Computed values

At the r2SCAN level, the strontium nickel arsenide SrNi6As2 in P4/mmm, tetragonal (remark: metallic, and in good metals electrons carry most of the heat) shows a bulk over shear modulus of 3.57, a longitudinal sound speed of 4.16 km/s, a transverse sound speed of 1.88 km/s, a mean sound speed of 2.12 km/s, a Debye temperature of 256 K and a minimum lattice thermal conductivity of 0.73 W/(m K).
At the r2SCAN level, HfPd6Ga intermetallic in P4/mmm, tetragonal (remark: metallic, and in good metals electrons carry most of the heat) shows a bulk over shear modulus of 2.66, a longitudinal sound speed of 4.76 km/s, a transverse sound speed of 2.38 km/s, a mean sound speed of 2.67 km/s, a Debye temperature of 321 K and a minimum lattice thermal conductivity of 0.86 W/(m K).
At the r2SCAN level, Cr2Ru intermetallic in Fd-3m, cubic (remark: metallic, and in good metals electrons carry most of the heat) shows a bulk over shear modulus of 2.15, a longitudinal sound speed of 6.88 km/s, a transverse sound speed of 3.68 km/s, a mean sound speed of 4.11 km/s, a Debye temperature of 534 K and a minimum lattice thermal conductivity of 1.5 W/(m K).
At the r2SCAN level, RbAg5Se3 in P4/nbm shows a bulk over shear modulus of 3.38, a longitudinal sound speed of 2.79 km/s, a transverse sound speed of 1.29 km/s, a mean sound speed of 1.45 km/s, a Debye temperature of 152 K and a minimum lattice thermal conductivity of 0.37 W/(m K).
At the r²SCAN+rVV10 level, hexagonal GST-124 shows a bulk over shear modulus of 1.38, a longitudinal sound speed of 3.22 km/s, a transverse sound speed of 1.96 km/s, a mean sound speed of 2.16 km/s, a Debye temperature of 205 K and a minimum lattice thermal conductivity of 0.40 W/(m K). As measured, it has a Debye temperature of 164 K (trigonal layered septuple-layer structure with Ge/Sb site disorder, single crystal, calorimetric, low-temperature heat capacity fit).
According to r²SCAN+rVV10, La5As4S in Immm, orthorhombic (remark: metallic, and in good metals electrons carry most of the heat) has a bulk over shear modulus of 1.66, a longitudinal sound speed of 4.75 km/s, a transverse sound speed of 2.75 km/s, a mean sound speed of 3.05 km/s, a Debye temperature of 297 K and a minimum lattice thermal conductivity of 0.61 W/(m K).
According to r2SCAN, Mo2Ir3Zn in P4/mmm (remark: metallic, and in good metals electrons carry most of the heat) has a bulk over shear modulus of 1.87, a longitudinal sound speed of 5.51 km/s, a transverse sound speed of 3.08 km/s, a mean sound speed of 3.43 km/s, a Debye temperature of 419 K and a minimum lattice thermal conductivity of 1.1 W/(m K).
At the r²SCAN+U level, the rubidium chromium fluoride Rb3CrF6 in Fm-3m, cubic shows a bulk over shear modulus of 4.40, a longitudinal sound speed of 3.70 km/s, a transverse sound speed of 1.54 km/s, a mean sound speed of 1.75 km/s, a Debye temperature of 197 K and a minimum lattice thermal conductivity of 0.54 W/(m K).